Computed values

r²SCAN gives Ag1 Ti8 Zn3 [P4/mmm, tetragonal] a Ti-3d N(EF) per eV per Ti atom of 0.92, an Ag-4d N(EF) per eV per Ag atom of 0.044 and a Zn-3d N(EF) per eV per Zn atom of 0.018.
HSE predicts that an Al–Si defect pair (Al_Zr–Si_Zr) in monoclinic zirconium oxide [P21/c, monoclinic] has an E_bind for (Al_Zr–Si_Zr)^{×} from Al_Zr^{×} + Si_Zr^{×} (positive means attraction) of 1.00 eV and an E_bind for (Al_Zr–Si_Zr)′ from Al_Zr′ + Si_Zr^{×} (positive means attraction) of 0.87 eV.
r²SCAN gives Ba4 La1 O12 Zr3 [Im-3m, cubic] a real permittivity ε′ at 633 nm of 3.0 and an imaginary relative permittivity (2nk) at 633 nm of 0.13.
r²SCAN predicts that Ag3 Pd1 [I4/mmm, tetragonal] has a bulk modulus K of 121 GPa.
MVS gives NbMn2Ga [Fm-3m] (no spin) a D(E) averaged from about 0.4 eV below to about 0.4 eV above EF of 1.343 states/eV per atom.
r2SCAN+rVV10 with HSE06 band edges gives a Ge vacancy in Ag1 Ge1 In1 Te4 [I-4, tetragonal] (remark: further charges may be stable) an E_ZPL (hole capture, initial charge -1) of 0.74 eV, a reorganization energy for hole capture by the q = -1 defect of 0.27 eV, an average vibrational quantum for hole capture by a center of charge -1 of 8 meV, a lower limit of the Huang-Rhys parameter for hole capture at q = -1 of 35.9, a classical activation energy for non-radiative capture of a hole by the defect with charge -1 of 0.21 eV and a PL band maximum ħω_max for radiative capture of a VBM hole in charge state -1 of 0.47 eV.
HSE gives electrons in Cd1 Dy2 Ge2 [P4/mbm, tetragonal] a Seebeck coefficient S at T = 300 K and doping concentration 1e+18 cm⁻³ of 0 uV/K, a Seebeck coefficient S at T = 300 K and doping concentration 1e+19 cm⁻³ of 0 uV/K, a Seebeck coefficient S at T = 300 K and doping concentration 1e+20 cm⁻³ of 0 uV/K and a Seebeck coefficient S at T = 300 K and doping concentration 1e+21 cm⁻³ of 1 uV/K.
HSE06+D3(BJ) predicts that As on the Se site in Mo3 S6 Se2 V1 [Imm2, orthorhombic] (on 1 of 4 sublattice sites) has a D(E) averaged from about 0.4 eV below to about 0.4 eV above EF of 0.290 states/eV per atom.
r²SCAN predicts that O14 Sr3 Te4 U1 [C2/c, monoclinic] has a shear modulus μ of 22.8 GPa, an elastic modulus (E) of 55.7 GPa, a Poisson coefficient of 0.22, a calculated density of 5.30 g/cm³, a B of 29.4 GPa and a universal anisotropy factor AU of 0.94.
r²SCAN gives bismuth orthoniobate [C2/c, monoclinic] a computed minimum vertical band gap in the presence of SOC of 2.52 eV. Experimentally, BiNbO4 (P-1) has a band gap of 3.36 eV (powder, diffuse reflectance).
r2SCAN+rVV10 gives Ba3 In1 S6 Y1 [R-3c, rhombohedral] a mean Bader effective charge QB of Ba of 1.49 e, a mean Bader effective charge QB of Y of 2.01 e, a mean Bader effective charge QB of In of 1.39 e and a mean Bader effective charge QB of S of -1.31 e.
r2SCAN+rVV10 gives Ge1 Sb5 Y8 [I-4, tetragonal] an Y–Ge nearest-neighbor distance of 2.91 angstrom and an Y–Sb nearest-neighbor distance of 3.04 angstrom.
HSE predicts that B2 O6 Sr1 Y1 [R-3, rhombohedral] has a maximum magnitude of the atomic-sphere moment μ(O) of 0.12 Bohr magnetons.
r2SCANh predicts that Cu1 Se2 Tm1 [P3m1, trigonal] (remark: 4f levels left out) has a computed lowest direct bandgap of 2.50 eV and a computed SOC-corrected band gap of 1.96 eV.
r²SCAN gives caesium thorate [C2/m, monoclinic] a Th–O nearest-neighbor distance of 2.36 angstrom and a Cs–O nearest-neighbor distance of 2.85 angstrom.
r²SCAN predicts that Cr2 Li3 O6 V1 [C2/m, monoclinic] has an O vacancy formation energy E_vac at the surface of 5.26 eV.
r²SCAN gives 4H-zinc(II) selenide (300 K) a phonon thermal conductivity along the a axis of 16 W m-1 K-1, a κ_lat (b axis) of 16 W m-1 K-1 and a κph ∥ c of 15 W m-1 K-1. In experiments on ZnSe (F-43m), the thermal conductivity is 0.19 W/(cm K) (300 K, lattice part) and the thermal conductivity is 19 W/(m K) (300 K).
r²SCAN predicts that Ba2 Cu1 In3 [Cm, monoclinic] has an elastic tensor component C46 of 5.8 GPa.
r²SCAN gives SrSnSiO5 [C2/c] (at 300 K) an upper cut-off frequency enclosing 50% of the integrated spectral thermal conductivity κ(ω) of 82 cm-1 and an upper cut-off frequency enclosing 90% of the integrated spectral thermal conductivity κ(ω) of 274 cm-1.
r²SCAN predicts that interstitial Cl at the Si0.5Ge0.5/Si(110) interface (incorporated dose: 1.19x10^14 at/cm2) (remark: the alloy is an ordered stand-in) has an interstitial energy in the silicon interior with respect to the main interface site of 0.19 eV, an energy difference, interfacial interstitial minus principal interface site of 0.00 eV and an interstitial site energy in the bulk-like region of Si0.5Ge0.5, referenced to the main interfacial site of -0.02 eV.
HSE predicts that As1 Mg1 Mn2 O4 [C2/c, monoclinic] has a maximum magnitude of the atomic-sphere moment μ(Mn) of 4.18 Bohr magnetons.
r2SCAN+rVV10 shifted to the HSE06 gap gives C12H12BrPS [P-1, triclinic] a direct absorption onset at α = 1 μm⁻¹ of 3.45 eV, a computed onset energy in excess of the band gap Eg of 0.03 eV, a direct absorption onset at α = 10 μm⁻¹ of 3.79 eV, an α_direct at λ = 589 nm of 0.00 per μm and an ideal PCE at 0.5 μm absorber thickness (direct transitions only) of 1.5 %.
r²SCAN predicts that Ag2 Ba1 Mg10 [Fmmm, orthorhombic] has a σ_abs/V for a small spherical nanoparticle in water at λ = 400–700 nm of 13 μm²/μm³ and a σ_abs/V for a small spherical nanoparticle in water at λ = 700–1350 nm of 3.0 μm²/μm³.
HSE06+D3(BJ) predicts that 2H-tantalum(IV) selenide (under uniaxial strain of +1.6% in the [1-100] direction) has a lowest zone-center optical phonon frequency (negative if imaginary) of 20.95 cm-1.
r²SCAN predicts that Li4HfIrO6 [C2] has an electron DOS mass mde of 6.7 mₑ, a CB effective density of states at 300 K of 4.4e+20 cm^-3, a ΔE to next CB (same spin) of 2.62 eV, a hole effective mass mp* of 4.4 mₑ, a hole density-of-states effective mass of 4.1 mₑ and an effective valence band density of states (300 K) of 2.1e+20 cm^-3.
r2SCAN+rVV10 predicts that HfCl2F2 [P2/c] has a hole effective mass at 4° from [101] of 1.2 mₑ, an effective hole mass mh parallel to [10−1] of 32 mₑ and a hole effective mass along the b axis of 47 mₑ.
GGA-PBEsol predicts that HfZrMoPt [P4mm] has a volume of 17.8 Å^3/atom.
r2SCAN+U gives Ni7 O21 Sr9 [R-3c, rhombohedral] (remark: without LO-TO splitting) a highest phonon wavenumber at q = 0 (without LO–TO splitting) of 696 cm-1.
HSE predicts that Ru on the Sr site in cubic strontium titanium oxide (remark: The perfect crystal gains by a distortion that a defect or a carrier set off in the larger supercell, so it is probably unstable at 0 K, and these numbers are for the undistorted form) has an E_ZPL (electron capture, initial charge +2) of 1.69 eV, an E_rel (e⁻ capture at q = +2) of 0.95 eV, a ⟨ħω⟩ (e⁻ capture, initial q = +2) of 73 meV, a classical barrier height Eb for radiationless electron capture at defect charge +2 of 0.14 eV, a luminescence band maximum for radiative capture of an electron by the defect with charge +2 of 0.74 eV and a photoluminescence linewidth at 300 K for recombination of a conduction-band electron with the defect in charge state +2 of 0.66 eV.
HSEsol gives tin(IV) selenide [P-4m2, tetragonal] a computed Eg^dir of 1.036 eV. When SnSe2 (P-3m1) is measured, the smallest direct gap is 1.62 eV (optical measurement).
HSE gives Ag1 Pt1 S3 Sb1 [P212121, orthorhombic] a computed band-gap energy of 1.66 eV.
r²SCAN gives Cd3 Mg1 Se6 Zn2 [Cm, monoclinic] (biaxial ε∥ = -0.5%, (001) plane) a unit-cell parameter a of 15.53 angstrom, a lattice parameter b of 4.174 angstrom, a length of lattice vector c of 10.08 angstrom, a calculated density of 5.099 g/cm³, a mean nearest-neighbour (NN) spacing of 2.522 angstrom and a smallest first-neighbour distance of magnesium of 2.546 angstrom.